Computed values

DFT (PBE) gives CdCu2MgO4 (space group P3m1) a density of 5.208 g/cm³, a mean distance to the nearest neighbour of 2.017 Å, a lattice constant a of 3.331 Å, a lattice constant c of 21.76 Å and a mean distance from the Cu site to its 4 nearest neighbours of 1.994 Å. r2SCAN meta-GGA predicts that BCoMn (space group Fmmm) has a density of 7.58 g/cm³, an energy above competing phases of 152 meV/atom, a cohesive energy of 4.94 eV/atom and a states at Fermi level of 0.35 per eV per atom. Measurements on AuIn2 (Fm-3m) find a formation enthalpy of -18 kcal/mol (298.15 K). DFT (PBEsol) predicts that blue gold (AuIn2) has a formation energy of -0.3 eV per atom. r2SCAN+U predicts that ZnMn2MoO6 (space group R3) has a largest atomic moment of 4.12 μB, a magnetisation of 0.00 T and a lead of parallel spins over the best other order of -12.3 meV per magnetic atom. DFT (PBEsol) gives NTiW (space group P4/nmm) a volume of 12 Å³ per atom. PBE0@PBE predicts that MoO6W (space group Imma) (under +1.8% shear between [010] and [001]) has a computed smallest direct gap of 2.390 eV. DFT (PBEsol) gives NaCl-type BaO a volume of 21 Å³ per atom. As measured, InN (F-43m) has a density of 6.97 g/cm³ (cubic, X-ray). As measured, InN (P63mc) has a cohesive energy of 3.86 eV per atom (heats of formation). r2SCAN meta-GGA predicts that cubic InN has a density of 6.85 g/cm³, an energy above competing phases of 13 meV/atom and a cohesive energy of 3.67 eV/atom. r2SCAN+rVV10 predicts that BrInTe (space group P2_1/c) (remark: without LO-TO splitting) has a highest zone-center phonon frequency of 213 cm⁻¹. When CaO (Fm-3m) is measured, the smallest direct gap is 7.08 eV (assigned to Γ though others put the least direct gap at X, at an unstated temperature). HSE06@PBE predicts that lime (CaO) has a computed smallest direct gap of 6.020 eV. r2SCAN meta-GGA predicts that SrPbZr2S6 (space group Pmc21) has a shear modulus of 37 GPa and a Young's modulus of 96 GPa. Experiment gives B2Nb (P6/mmm) a formation enthalpy of -180 kJ/mol (one of five measurements, from −0.60 to −0.85 eV, at 298 K). DFT (PBEsol) predicts that AlB2-type B2Nb (space group P6/mmm) has a formation energy of -0.8 eV per atom. r2SCAN meta-GGA gives ScCo (space group Pm-3m) a net magnetic moment of 0.0 μB per atom. GW (G0W0 from HSE06) gives K3S2Se (space group P31m) (start: HSE06) a computed band gap of 3.8 eV. HSE06 hybrid DFT predicts that F2HgK2 (space group I4/mmm) has a computed band gap of 1.3 eV. Boltzmann equation in PET-MAD (on a structure that the potential relaxed and DFT didn't) gives BaTe2 (space group I4/mcm) (temperature: 300) a free path beyond which half of the heat is carried at 300 K by the Boltzmann equation in a learned potential of 12.9 nm. r2SCAN+D3(BJ) predicts that Mo3S12W (space group P4) has a volume of 24 Å³ per atom. MACE-MPA-0 (machine-learned potential) predicts that KLi7O4 (space group P-43m) has a lowest optical phonon at the zone centre (negative if imaginary) of -81.83 cm⁻¹. DFT (PBE) gives LaVN2 (space group P4/mmm) a density of 6.57 g/cm³, a cohesive energy of 6.19 eV/atom and a states at Fermi level of 0.19 per eV per atom. r2SCAN meta-GGA predicts that BMgN2Na (space group I-4m2) has an electronic permittivity of 3.27, a lowest optical vibration of 76 cm⁻¹, a highest vibration at Γ, with the longitudinal shift of 1877 cm⁻¹ and a polar coupling factor 1/ε∞ − 1/ε0 of 0.226. a test of r2SCAN+U's magnetic order (no splitting calculated) gives Ba2MoO6Pr (space group C2/m) a mean altermagnetic splitting in HSE06 of 0.000 eV. r2SCAN meta-GGA gives Ba2CaF6 (space group P-62m) a volume of 16 Å³ per atom. In experiments on CZr (Fm-3m), the resistivity is 42 μΩ cm (cubic (A1)). r2SCAN meta-GGA predicts that cubic CZr has a resistivity at 300 K of 18 μΩ cm. r2SCAN meta-GGA gives Al4NiScSi2 (space group R-3m) a density of 3.24 g/cm³, a cohesive energy of 4.48 eV/atom and a states at Fermi level of 0.21 per eV per atom.